| formula | space group | system | functional | remark | result | experiment |
|---|---|---|---|---|---|---|
| SmMgGa | P-62m | - | DFT (r2SCAN) | - | volume 23.4 Å³ per atom | volume = 23.43 Å³/atom (diffraction) |
| CrRh$_3$As$_4$ | No. 6 | - | DFT (r2SCAN) | - | mean Bader basin volume (Cr) 10.5 Å³; mean Bader basin volume (Rh) 15.7 Å³; mean Bader basin volume (As) 16.9 Å³ | - |
| Cu$_3$As$_{0.25}$Sb$_{0.75}$Se$_4$ | No. 121 | chemically disordered alloy | DFT (r2SCAN) | - | volume 22.3 Å³ per atom | - |
| Y$_2$Bi$_2$O$_7$(10-1) surface | No. 4 | terminated by O over Bi | DFT (r2SCAN) | - | theoretical gap at face 1.36 eV | - |
| Co$_2$Al | No. 164 | - | phonons alone in PBEsol, with the spins held in order, at 300 K | - | phonon-limited mean free path of electrons at 300 K 11.5 nm; phonon-limited resistivity at 300 K 15.75 μΩ cm | - |
| NaGeBi | No. 186 | - | PET-OMat-S (machine-learned potential) | - | energy of formation -0.08 eV per atom | - |
| Ag$_2$GeS$_3$ | No. 9 | germanium vacancy defect (Vac$_{\mathrm{Ge}}$), under the most favorable growth conditions for the defect | r2SCAN with HSE06 band edges | - | formation energy with Fermi level at valence band top (charge 0) 1.20 eV; formation energy with Fermi level at valence band top (charge -2) 3.41 eV; formation energy with Fermi level at valence band top (charge -3) 5.86 eV | - |
| YBiO$_3$ | No. 161 | nitrogen-for-oxygen substitution (N$_{\mathrm{O}}$), under the most favorable growth conditions for the defect | r2SCAN with HSE06 band edges | further charges may be stable | formation energy with Fermi level at valence band top (charge +3) 0.25 eV; formation energy with Fermi level at valence band top (charge +2) 1.45 eV; formation energy with Fermi level at valence band top (charge +1) 2.43 eV; formation energy with Fermi level at valence band top (charge 0) 3.70 eV; formation energy with Fermi level at valence band top (charge -1) 5.00 eV | - |
| monoclinic Ga$_2$O$_3$ | - | nitrogen–vacancy defect pair (N$_{\mathrm{O}}$–Vac$_{\mathrm{Ga}}$) | PBE0 | N_O–v_Ga(-4) may not be converged; N_O–v_Ga can rearrange into a lower defect; v_Ga can rearrange into a lower defect | binding energy (positive if they attract) (N_O(-1) + v_Ga(-3) → N_O–v_Ga(-4)) -1.24 eV | - |
| Na2PdC2 | P-3m1 | -1.2% uniaxial strain along [0001] | DFT (LDA) | - | theoretical smallest direct gap 0.660 eV | unstrained Na2PdC2 (P-3m1): smallest direct gap = 2.09 eV (powder, diffuse reflectance) |
| C$_2$H$_8$N$_8$O$_6$ | No. 2 | - | r2SCAN+rVV10 | - | electron mass (along b) 7.9 m_e | - |
| Y8CoAg2 | Cm | - | DFT (r2SCAN) | - | electrons per atom (filled shells, Y 4d) 2.1; band centre from the Fermi level (filled shells, Y 4d) -1.23 eV; electrons per atom (filled shells, Co 3d) 8.0; band centre from the Fermi level (filled shells, Co 3d) -1.69 eV; electrons per atom (filled shells, Ag 4d) 9.7; band centre from the Fermi level (filled shells, Ag 4d) -5.08 eV | - |